CaZn3In4N4 (I4mm) / DFT (r2SCAN) / volume: 16.6 Å³ per atom
ordered Ti0.5Zr0.5 (I4/mmm) / SG4 / volume: 19.4 Å³ per atom
WAu3 (Pmmn), +0.75% uniaxial strain along [010] / PET-OMat-S (machine-learned potential) / volume: 17.3 Å³ per atom
CsCl-type LiPd (Pm-3m), biaxially strained by +3% in the (111) plane / hybrid DFT (HSE06) / volume: 13.7 Å³ per atom [measured: unstrained LiPd (Pm-3m): volume = 13.19 Å³/atom (diffraction)]
AgMn2InTe4 (I-42m) / DFT-PBEsol / volume: 30.8 Å³ per atom
ZnV2Te4 (I4_1/amd) / r²SCAN+rVV10 / volume: 26.2 Å³ per atom
Mg2RhAl3 (R-3m) / SevenNet-l3i5 (machine-learned potential) / volume: 17.0 Å³ per atom
Sr2LaTaO6 (C2/m) / DFT-PBEsol / volume: 15.0 Å³ per atom
Eu3S4 (I-43d) / HSE06+D3 / volume: 21.3 Å³ per atom [measured: volume = 20.52 Å³/atom (diffraction)]
SnS (P-6m2) / MS-PBEl / volume: 24.7 Å³ per atom [measured: SnS (Pnma): volume = 24.31 Å³/atom (diffraction)]
MgNi2In (P4/mmm) / rev-vdW-DF2 / volume: 14.6 Å³ per atom
Rb2InBiI6 (R3), at 2 gigapascals / hybrid DFT (HSE06) / volume: 42.7 Å³ per atom